First-principles data

formula & space group & case & observed & theory & result \\
\hline
SrSnF$_6$ & P312, trigonal & +5.4% shear strain between [11-20] and [1-100] & - & HSE06+BSE & E$_B$ of the lowest-lying direct exciton 2.882 eV; lowest dipole-allowed exciton energy 5.546 eV; n(589 nm) with excitonic effects 1.483 \\
scheelite-type YVO4 & I41/a & - & YVO4 (tetragonal, I41/amd): refractive index 2.1 (single crystal, average index) & HSE06+BSE & E$_B$ of the lowest-lying direct exciton 0.996 eV; lowest dipole-allowed exciton energy 3.850 eV; n(589 nm) with excitonic effects 2.281 \\
Sr$_2$Nb$_2$O$_7$ & C2/m, monoclinic & - & Sr2Nb2O7 (Cmc21): refractive index 2.16 (at 589 nm, middle principal value) & G0W0+BSE & E$_B$ of the lowest-lying direct exciton 1.865 eV; lowest dipole-allowed exciton energy 5.094 eV; n(589 nm) with excitonic effects 1.810 \\
NaScAg2Cl6 & R3 & - & - & HSE06+BSE & E$_B$ of the lowest-lying direct exciton 1.132 eV; lowest dipole-allowed exciton energy 3.282 eV; n(589 nm) with excitonic effects 1.940 \\
BaAl$_2$Zr$_2$O$_8$ & P$\bar{3}$, trigonal & - & - & HSE06+BSE & E$_B$ of the lowest-lying direct exciton 0.971 eV; n(589 nm) with excitonic effects 1.806 \\
CaF2 & Fm-3m & +3% biaxial strain in the (110) plane & unstrained CaF2 (Fm-3m): exciton binding energy 1 eV (single crystal, from exciton peak to conduction band bottom, spectra accuracy about 0.6 eV, X-ray emission/quantum yield spectra), refractive index 1.43 (typical value) & HSE06+BSE & E$_B$ of the lowest-lying direct exciton 1.328 eV; lowest dipole-allowed exciton energy 7.979 eV; n(589 nm) with excitonic effects 1.570 \\
BaSeS & Cmcm, orthorhombic & two-dimensional structure, 1 layer & - & HSE06+BSE & E$_B$ of the lowest-lying direct exciton 1.101 eV; lowest dipole-allowed exciton energy 2.132 eV \\
C$_7$H$_{10}$O$_5$ & P1, triclinic & at 1 GPa & - & HSE06+BSE & E$_B$ of the lowest-lying direct exciton 3.637 eV; lowest dipole-allowed exciton energy 4.913 eV; n(589 nm) with excitonic effects 1.689 \\
N & P$\bar{1}$, triclinic & +1.5% uniaxial strain along [010], other dimensions held & unstrained N2 (solid): refractive index 1.22 (at 488 nm, 60 K) & HSE06+BSE & E$_B$ of the lowest-lying direct exciton 5.976 eV; lowest dipole-allowed exciton energy 7.557 eV; n(589 nm) with excitonic effects 1.408 \\
scheelite-type BaWO$_4$ & I4$_1$/a, tetragonal & +2% biaxial strain in the (100) plane & unstrained BaWO4 (I41/a): refractive index 1.84 & HSE06+BSE & E$_B$ of the lowest-lying direct exciton 2.099 eV; lowest dipole-allowed exciton energy 4.619 eV; n(589 nm) with excitonic effects 1.908 \\
YScO$_3$ & Pnma, orthorhombic & +1.5% uniaxial strain along [100] & - & HSE06+BSE & E$_B$ of the lowest-lying direct exciton 0.601 eV; lowest dipole-allowed exciton energy 5.617 eV; photon energy at which the absorption coefficient reaches 10 μm⁻¹ 5.519 eV; spectral reflectance at 589 nm 13.23 %; refractive index at 589 nm 2.143 \\
Mg$_3$Nb$_2$O$_8$ & C2/m, monoclinic & - & - & HSE06+BSE & E$_B$ of the lowest-lying direct exciton 1.695 eV; lowest dipole-allowed exciton energy 4.707 eV; n(589 nm) with excitonic effects 1.970 \\
Ba$_3$SrNb$_2$O$_9$ & P$\bar{3}$m1, trigonal & -1.2% biaxial strain in the (0001) plane & - & HSE06+BSE & E$_B$ of the lowest-lying direct exciton 0.740 eV; lowest dipole-allowed exciton energy 4.008 eV; n(589 nm) with excitonic effects 2.199 \\
Ar & Im$\bar{3}$m, cubic & at 2 GPa & Ar (Fm-3m) at ambient pressure: exciton binding 2.06 eV (by optical transmission); Ar (solid, Fm-3m) at ambient pressure: refractive index 1.291 (at 589 nm, 20 K) & HSE06+BSE & E$_B$ of the lowest-lying direct exciton 1.825 eV; lowest dipole-allowed exciton energy 8.750 eV; n(589 nm) with excitonic effects 1.501 \\
MgHfO$_3$ & R$\bar{3}$, rhombohedral & - & - & G0W0+BSE & E$_B$ of the lowest-lying direct exciton 1.009 eV; lowest dipole-allowed exciton energy 6.488 eV; n(589 nm) with excitonic effects 1.979 \\
CaO2 & Immm & - & - & HSE06+BSE & E$_B$ of the lowest-lying direct exciton 2.100 eV \\